DFT results

formula, symmetry, case, functional, average volume per atom [A^3/atom], experimental value
hexagonal MgZnO2, P-6m2, ε_biax = -1% in the (0001) plane, rigid-ion Morse (force field), 10.9, -
cubic Li3La, Pm-3m, -, PBEsol, 26.2, -
Ba7CaTi8O24, R3m, -, r²SCAN+rVV10, 12.7, -
LuRh2 Laves phase, -, -, r²SCAN, 17.0, volume 17.04 Å³/atom (diffraction)
orthorhombic NaGaS2, Pna2_1, -, r²SCAN, 23.1, -
3C-gallium(III) phosphide, -, ε_biax = +0.8% in the (001) plane, PBE, 21.4, unstrained GaP (F-43m): volume 20.24 Å³/atom (diffraction)
rock-salt strontium selenide, -, ε_biax = +1.5% in the (001) plane, r²SCAN, 31.7, unstrained SrSe (Fm-3m): volume 30.23 Å³/atom (diffraction)
cubic CrGa4, Im-3m, -, r²SCAN, 17.6, -
NbGa2, P6/mmm, -, MS2, 15.7, -
tetragonal pentaniobium trisilicide (Nb5Si3), I4/mcm, -, r²SCAN, 16.1, volume 16.03 Å³/atom (diffraction)
Hf5Ni8Ir2Pt5, P4/mmm, -, r²SCAN, 14.2, -
AlBN2, P3m1, -0.75% uniaxial strain along [1-100], PBEsol, 8.2, -
Ca4Ga2As2S3, P-3m1, -, r²SCAN, 23.2, -
Si6C4SnGe, P1, -0.5% biaxial strain in the (001) plane, r²SCAN, 13.6, -
orthorhombic TiNbB4, Immm, -, r²SCAN, 8.9, -
rock-salt tin arsenide, Fm-3m, -, WC, 23.4, -
orthorhombic cesium strontium bromide (CsSrBr3), Pnma, -, r²SCAN, 41.1, -
cubic TbGaF6, Fm-3m, -, PBE, 17.5, -
wurtzite beryllia, P6_3mc, pressurized to 5 GPa, SCAN, 6.7, BeO (P63mc) at ambient pressure: volume 6.90 Å³/atom (diffraction)
cubic lithium cesium molybdate (CsLiMoO4), F-43m, -, PBE, 22.1, -
pyrargyrite (Ag3SbS3), R3c, -, r²SCAN, 22.8, volume 21.91 Å³/atom (diffraction)
cubic Na7LiS4, P-43m, -, PBEsol, 22.0, -
Bi2I3Cl3, Fdd2, -, r²SCAN+rVV10, 37.7, -
orthorhombic ZrTa2Tc2Os, Pmma, -, r²SCAN, 16.5, -